Computed values

According to PET-OMAD-S (machine-learned potential), Si5C (Imm2) (4.5 GPa) has an average volume per atom of 15.6 Å^3/atom. According to PBEsol, InAlS2 (I4/mcm) has an average volume per atom of 22.1 Å^3/atom. According to PBEsol, K3TaSeTe3 (R3m) has an average volume per atom of 36.3 Å^3/atom. According to r2SCAN+D3(BJ), LaF2I (R-3m) has an average volume per atom of 22.1 Å^3/atom. At the mBEEF level, CdHg2ZnS4 (I-42m) shows an average volume per atom of 24.5 Å^3/atom. According to r2SCAN, MnPtNi2N (P4/mmm) (parallel magnetic moments) (remark: doubtful) has an average volume per atom of 11.3 Å^3/atom. At the r2SCAN level, Li2CdO2 (P-3m1) shows an average volume per atom of 10.1 Å^3/atom. According to r2SCAN, CoHgC4N4Se3S (P1) has an average volume per atom of 21.7 Å^3/atom. At the r2SCAN level, Ni4SnAs3 (Imm2) shows an average volume per atom of 14.7 Å^3/atom. According to r2SCAN, Pd5In6 (Immm) has an average volume per atom of 18.6 Å^3/atom. According to r2SCAN+U, Tl4CdPu3O12 (Im-3m) has an average volume per atom of 15.8 Å^3/atom. According to r2SCAN+rVV10, K2NiAs2 (Cmcm) has an average volume per atom of 25.6 Å^3/atom. Experimentally, K2NiAs2 (Cmcm) has a volume of 26.32 Å³/atom (diffraction).